First-principles data

HSE06+BSE gives H2ZnF4 (C2/m, #12) a binding energy of the lowest direct exciton of 2.001 eV and a refractive index at 589 nm with excitons of 1.532.
HSE06+BSE gives TiBaP2O8 (P-3m1, #164) a binding energy of the lowest direct exciton of 1.274 eV and a refractive index at 589 nm with excitons of 1.936.
HSE06+BSE gives MgZrO3 (R3c) a binding energy of the lowest direct exciton of 0.849 eV, an energy of the lowest bright exciton of 5.623 eV and a refractive index at 589 nm with excitons of 2.108.
HSE06+BSE gives TlRb2NaF6 (R-3, #148) (ε_biax = -2.25% in the (0001) plane, all other strains zero) a binding energy of the lowest direct exciton of 1.927 eV, an energy of the lowest bright exciton of 4.293 eV and a refractive index at 589 nm with excitons of 1.607.
HSE06+BSE gives BaBF5 (Pmn21, #31) a binding energy of the lowest direct exciton of 2.040 eV, an energy of the lowest bright exciton of 8.123 eV, an onset of strong absorption (10 per μm) of 7.916 eV, a reflectance at 589 nm of 4.314 %, a refractive index at 589 nm of 1.524 and a refractive index at 193 nm of 1.686.
HSE06+BSE gives PbMgS2 (Pmc21, #26) a binding energy of the lowest direct exciton of 0.502 eV, an energy of the lowest bright exciton of 2.670 eV and a refractive index at 589 nm with excitons of 2.738.
HSE06+BSE predicts that LaTaO4 (lanthanum tantalate) (Cmc21, #36) ((100) biaxial strain, ε = +3%) (remark: doubtful) has a binding energy of the lowest direct exciton of 0.475 eV, an energy of the lowest bright exciton of 4.920 eV and a refractive index at 589 nm with excitons of 2.208.
G0W0+BSE gives zircon-type ScVO4 (I41/amd) a binding energy of the lowest direct exciton of 0.782 eV and a refractive index at 589 nm with excitons of 2.195.
G0W0+BSE gives delafossite CuYO2 (R-3m, #166) ((10-10) biaxial strain, ε = +2.4%) a binding energy of the lowest direct exciton of 1.093 eV, an energy of the lowest bright exciton of 3.461 eV and a refractive index at 589 nm with excitons of 2.333.
HSE06+BSE predicts that HfSiO4 (I41/amd) has a binding energy of the lowest direct exciton of 0.999 eV, an energy of the lowest bright exciton of 6.639 eV and a refractive index at 589 nm with excitons of 1.987.
HSE06+BSE predicts that LaAlWO6 (P312) (remark: doubtful) has a binding energy of the lowest direct exciton of 0.813 eV, an energy of the lowest bright exciton of 3.924 eV and a refractive index at 589 nm with excitons of 2.176.
HSE06+BSE gives TaNbO5 (Cm) a binding energy of the lowest direct exciton of 0.706 eV, an energy of the lowest bright exciton of 3.829 eV and a refractive index at 589 nm with excitons of 2.130.
HSE06+BSE predicts that MgMoO4 (magnesium molybdate) (Cmcm, #63) has a binding energy of the lowest direct exciton of 2.213 eV, an energy of the lowest bright exciton of 3.761 eV and a refractive index at 589 nm with excitons of 1.927. When MgMoO4 (C2/m) is measured, the refractive index is 1.84 (powder, at 589 nm, greatest principal value, grain immersion in white light).
HSE06+BSE predicts that NaCl-type strontium selenide ((001) biaxial strain, ε = -2.4%) has a binding energy of the lowest direct exciton of 0.280 eV, an energy of the lowest bright exciton of 3.292 eV and a refractive index at 589 nm with excitons of 2.514. In the lab, unstrained SrSe (Fm-3m) shows a refractive index of 2.22 (at 589 nm).
HSE06+BSE predicts that SnGeO4 (I-4, #82) has a binding energy of the lowest direct exciton of 1.189 eV, an energy of the lowest bright exciton of 3.738 eV and a refractive index at 589 nm with excitons of 1.788.
HSE06+BSE predicts that MgCaSr2Cl8 (Cmmm, #65) has a binding energy of the lowest direct exciton of 1.030 eV and a refractive index at 589 nm with excitons of 1.805.
HSE06+BSE predicts that NaBaLaBr6 (P3) (-1% biaxial strain in the (0001) plane) (remark: doubtful) has a binding energy of the lowest direct exciton of 0.959 eV, an energy of the lowest bright exciton of 4.432 eV and a refractive index at 589 nm with excitons of 2.052.
HSE06+BSE gives Cs2H2FCl3 (Fmm2, #42) (uniaxial strain ε = +1.2% along [100]) a binding energy of the lowest direct exciton of 1.020 eV, an energy of the lowest bright exciton of 5.085 eV and a refractive index at 589 nm with excitons of 1.683.
HSE06+BSE gives NaZnAsO4 (sodium zinc arsenate) (I-4, #82) a binding energy of the lowest direct exciton of 1.010 eV and a refractive index at 589 nm with excitons of 1.756.
HSE06+BSE gives SiGe3O8 (P1) a binding energy of the lowest direct exciton of 1.286 eV, an energy of the lowest bright exciton of 5.093 eV and a refractive index at 589 nm with excitons of 1.654.
HSE06+BSE gives TiHfGe2O8 (I-4, #82) (ε_biax = +1.6% in the (001) plane, all other strains zero) a binding energy of the lowest direct exciton of 0.799 eV, an energy of the lowest bright exciton of 3.326 eV, a reflectance at 589 nm of 15.80 % and a refractive index at 589 nm of 2.319.
HSE06+BSE gives ScO2 (scandium dioxide) (C2/m, #12) ((001) biaxial strain, ε = +2.4%) a binding energy of the lowest direct exciton of 0.741 eV, an energy of the lowest bright exciton of 4.577 eV and a refractive index at 589 nm with excitons of 2.210.
G0W0+BSE predicts that wulfenite (PbMoO4) (I41/a) has a binding energy of the lowest direct exciton of 0.431 eV, an energy of the lowest bright exciton of 4.120 eV and a refractive index at 589 nm with excitons of 2.372. In the lab, it shows a refractive index of 2.26 (scheelite, single crystal, 298 K).
HSE06+BSE gives BaGeS2O8 (R-3m, #166) a binding energy of the lowest direct exciton of 0.870 eV, an energy of the lowest bright exciton of 4.566 eV and a refractive index at 589 nm with excitons of 1.947.